Calculated properties

crystal & symmetry & case & method & remark & result & lab value \\
\hline
CaAgSn$_3$ & Cm & Mössbauer hyperfine parameters of 119Sn & r2SCAN & - & mean isomer shift δ with respect to CaSnO$_3$ or SnO$_2$ 2.30 mm/s & - \\
Sc$_4$BiSb$_2$Te & P2/m & - & r2SCAN+rVV10 & - & calculated band-gap energy 0.0 eV & - \\
Pt(001) coating on BaF$_2$(111) & - & - & r2SCAN+rVV10 with HSE06 band edges & - & Φ$_{Bn}$ 4.43 eV & - \\
ZnHg4Se2Te3 & I-4m2 & - & PBEsol & without LO-TO splitting & highest Γ-point phonon frequency 180 1/cm & - \\
ScI3 & R-3 & Al on Sc's site, in the growth that favours it most & r2SCAN+rVV10 with HSE06 band edges & - & formation energy with the Fermi level at midgap 0.47 eV & - \\
FeRh$_4$Si$_2$(001) & Pnma & - & r2SCAN & - & work function 4.6 eV & - \\
Sc4Rh2CuZn & R-3m & - & r2SCAN & - & L* 67; a* coordinate in CIELAB color space 4; CIELAB b* 3; colour coordinate C* (CIELAB) 5 & - \\
AuAg & R$\bar{3}$m & - & PET-MAD-S 1.6 (machine-learned potential) & - & average volume per atom 18 Å3/atom & - \\
Sc3NiCu2 & Cmmm & -3% biaxial strain in the (001) plane & r2SCAN & - & a 4.406 Å; cell parameter along the b axis 13.16 Å; length of lattice vector c 3.312 Å; volumetric mass density 5.543 g/cm³; average nearest-neighbour interatomic distance 2.726 Å; shortest Cu–neighbor distance in the first coordination shell 2.741 Å & - \\
BaMnGa$_2$Ge & P4/mmm & -1.2% (100) biaxial strain & MACE-MPA-0 (machine-learned potential) & - & lowest optical phonon frequency at Γ (imaginary shown as negative) 56.00 1/cm & - \\
Ag2CdGeTe4 & I-4 & - & r2SCAN+rVV10 & - & calculated band-gap energy 0.4 eV & - \\
CsC$_2$N$_7$O$_6$ & P$\bar{1}$ & - & r2SCAN & - & elastic stiffness constant C$_{11}$ 11.7 GPa; elastic stiffness constant C$_{12}$ 6.3 GPa; elastic stiffness constant C$_{13}$ 6.4 GPa; elastic stiffness constant C$_{22}$ 17.6 GPa; elastic stiffness constant C$_{23}$ 3.0 GPa; elastic stiffness constant C$_{33}$ 22.0 GPa & - \\
RbYCdCl$_6$ & P$\bar{3}$1c & - & r2SCAN+rVV10 & - & electric field gradient V$_{zz}$ at Cd -0.24 ×10²¹ V/m²; electric field gradient asymmetry η at the cadmium nucleus 0.00; electric field gradient V$_{zz}$ at Cl -5.09 ×10²¹ V/m²; electric field gradient asymmetry η at the chlorine nucleus 0.79; magnitude of the Cl quadrupole coupling constant 10.1 MHz; frequency of the uppermost Cl NQR line 5.53 MHz & - \\
VRh & Cmmm & - & r2SCAN & - & ρ × λ (worst axis) 45.8 ×10⁻¹⁶ Ω m² & - \\
Zr$_2$Fe$_2$Co$_2$GaAl & P$\bar{4}$m2 & - & r2SCAN & - & largest on-site spin moment (sphere-integrated) 2.22 Bohr magnetons; mean spin splitting ⟨ΔE$_s$⟩ of the filled bands (topmost 1 eV) 0.090 eV; avg. spin splitting (CBM to CBM + 1 eV) 0.070 eV; maximum current spin polarization 36 %; energy of the lowest competing magnetic order relative to the lowest altermagnetic order 48 meV per magnetic atom & - \\
Mg$_2$Pd$_5$Au$_5$ & C2/m & - & r2SCAN & - & average volume per atom 16 Å3/atom & - \\
Y$_2$In$_3$Ga$_3$N$_8$ & P3m1 & - & PBEsol & - & lowest optical phonon frequency at Γ (imaginary shown as negative) 29.13 1/cm & - \\
CdMg$_2$ZnS$_4$ & P3m1 & P3m1-ordered, unlike-pair fraction 40% & r2SCAN & - & total energy with respect to the P3m1 configuration with 20% unlike-atom pairs 0.130 meV/atom & - \\
Nd$_2$H$_2$SeS & P$\bar{3}$m1 & - & r2SCAN & - & m$_e$* (DOS) 0.71 m_e; N$_C$ (300 K) 1.5e+19 cm⁻³; splitting between the lowest and second-lowest conduction bands 0.00 eV; hole effective mass m$_p$* 0.33 m_e; hole DOS effective mass 0.66 m_e; N$_v$ at 300 K 1.3e+19 cm⁻³ & - \\
RbIrCdH$_6$ & P312 & - & r2SCAN & - & formation energy from the elements -0.3 eV/atom & - \\
CoMn$_2$Ti$_3$(PO$_4$)$_6$ & P1 & - & r2SCAN+U & - & electric field gradient V$_{zz}$ at Co 9.99 ×10²¹ V/m²; electric field gradient asymmetry η at the cobalt nucleus 0.30; magnitude of the Co quadrupole coupling constant 101 MHz; frequency of the uppermost Co NQR line 21.5 MHz & - \\
Te$_2$Se & R3m & atomically thin sheet, 2 layers thick & LDA & - & cleaving energy 0.3 J/m2 & - \\
Sn3AsSe2 & C2/c & - & r2SCAN+rVV10 & - & avg. Bader vol. (Sn) 22.8 Å³; avg. Bader vol. (As) 27.0 Å³; avg. Bader vol. (Se) 28.9 Å³ & - \\
Y$_2$MgRh$_5$B$_2$ & P4/mbm & - & r2SCAN & - & average volume per atom 15 Å3/atom & - \\
Ta$_4$MoOSe$_9$ & R3m & - & r2SCAN+rVV10 & - & Ta spin moment magnitude (with SOC) 0.26 Bohr magnetons; total spin moment (SOC included) 1.09 μB per formula unit & - \\
anatase TiO$_2$ & I4$_1$/amd & V$_{O}$ defect & HSE06 & shallow levels aren't counted & stable charge state for all Fermi levels in the gap 2 e & - \\
rhombohedral LaAlO$_3$ & - & - & revTPSS & - & calculated minimum vertical gap between the valence and conduction bands 3.83 eV & band gap 5.6 eV (single crystal, optical measurement) \\
NiCN$_2$ & Cmcm & - & PBEsol+DMFT & - & calculated band-gap energy 2.1 eV & - \\
hexagonal Li$_3$P & - & mobile holes (h⁺) & HSE06 + SOC & - & thermopower at 600 K for a doping level of 1e+18 cm⁻³ 654 uV/K; thermopower at 600 K for a doping level of 1e+19 cm⁻³ 456 uV/K; thermopower at 600 K for a doping level of 1e+20 cm⁻³ 262 uV/K; thermopower at 600 K for a doping level of 1e+21 cm⁻³ 92 uV/K & - \\
Zn$_2$TiWO$_6$ & R3 & - & r2SCAN+U & - & shear elastic modulus 29.6 GPa; modulus of elasticity 85.0 GPa; ν 0.43; volumetric mass density 7.12 g/cm³; K 214 GPa; universal anisotropy index A^U 13 & - \\
Sr$_2$CdO$_2$Br$_2$ & C2/m & - & PBEsol & - & average volume per atom 23 Å3/atom & - \\
Ba$_3$TeS$_2$ & P$\bar{3}$m1 & - & r2SCAN+rVV10 & - & avg. Bader vol. (Ba) 28.5 Å³; avg. Bader vol. (Te) 51.9 Å³; avg. Bader vol. (S) 38.9 Å³ & - \\